Computed values

Q: What does DFT-HSE06 give for tetragonal SnNbMoO6 in P42nm?
A: The electronic dielectric constant is 5.45, the index of refraction (n) is 2.34, the n_max − n_min is 0.162, the sub-gap reflectivity R is 0.160 and the αel is 15.5 Å³ per formula unit.

Task: estimate the DFT-r2SCAN result for rhombohedral ScNb6Sn5 in R-3m.
Answer: Re(ε) at 633 nm 3.0 and imaginary part of the dielectric function at 633 nm 19

Q: What does DFT-r2SCAN give for rhombohedral NaLuS2 in R-3m (+1.5% (0001) biaxial strain)?
A: The lowest q = 0 optical phonon frequency ν_opt (minus sign if imaginary) is 119.1 cm^-1, the mean clamped-ion dielectric constant is 4.793, the orientationally averaged refractive index in the long-wavelength limit is 2.189 and the signed birefringence (nε − nω) is -0.284.

Task: estimate the PET-OMat-S (machine-learned potential) result for ScAgGa in P-6m2.
Answer: elastic stiffness coefficient c44 35.74 GPa, isotropic Poisson ratio (VRH) 0.284, polycrystalline longitudinal sound velocity 4.603 km/s, polycrystalline shear wave velocity 2.528 km/s and elastic-constant Debye temperature TD 315.5 K

Task: estimate the DFT-r2SCAN result for Ba4RuIr2O10 in Cmc21.
Answer: principal component of the electric field gradient at the ruthenium site -1.86 ×10²¹ V/m², modulus of the ruthenium nuclear quadrupole coupling e²Qq/h 20.7 MHz and frequency of the uppermost Ru NQR line 6.22 MHz

Q: What does r2SCAN+rVV10 give for the (21-31) face of rhombohedral ordered Sn0.75Ge0.25Te in R3m?
A: The surface energy is 0.40 J m-2.

Q: What does PET-MAD-S 1.6 (machine-learned potential) give for rhombohedral LaBN2 in R-3m?
A: The Hill shear modulus is 25.53 GPa, the Hill Young's modulus EH is 70.68 GPa, the elastic stiffness coefficient c11 is 155.8 GPa, the elastic stiffness coefficient c12 is 60.45 GPa, the elastic stiffness coefficient c13 is 73.84 GPa and the elastic stiffness coefficient c33 is 198.9 GPa.

Q: What does r2SCAN+rVV10 give for Sb(0001) on LaPO4(010) (monazite structure)?
A: The metal–substrate distance is 2.58 Å.

Q: What does DFT-HSE06 give for orthorhombic GaAlN2 in Pna21?
A: The highest Γ-point phonon frequency without LO–TO splitting (HSE06) is 757 cm^-1, the HSE06 integrated intensity of the strongest infrared band is 840 km/mol per formula unit, the volume-normalised total infrared band strength at the HSE06 level is 90.15 km/mol per Å³ and the strongest IR line intensity normalized to the sum of all IR intensities, calculated with HSE06 is 21 %.

Q: What does r2SCAN+rVV10 give for Ba2Au2BiAs in P-6m2?
A: The bulk modulus K is 53 GPa.

Task: estimate the r2SCAN+rVV10 result for triclinic Li2Mo3Se3S in P1.
Answer: volume 18.0 Å^3/atom

Task: estimate the r2SCAN+D3(BJ) result for orthorhombic C12H8O4S4 in C2221 (+2.4% (001) biaxial strain).
Answer: electron effective mass m* 1.99 m_e

Task: estimate the r2SCAN+rVV10 result for C13H7ClF3NO2S in P-1.
Answer: effective mass of electrons at an angle of 2° to [110] 2.4 m_e

Q: What does HSE06+D3(BJ) give for CdI2-type HfS2 (at 1.5 gigapascals)?
A: The calculated band-gap energy is 1.63 eV.
Measurements on HfS2 (P-3m1) at ambient pressure find a band gap of 1.7 eV.

Task: estimate the r2SCAN+U result for Dy2NiMnO6 in P21/c (remark: 4f levels left out).
Answer: calculated band-gap energy 2.11 eV

Task: estimate the DFT-HSE06 result for tetragonal Li3PuN3 in I4/mmm.
Answer: calculated band-gap energy 1.28 eV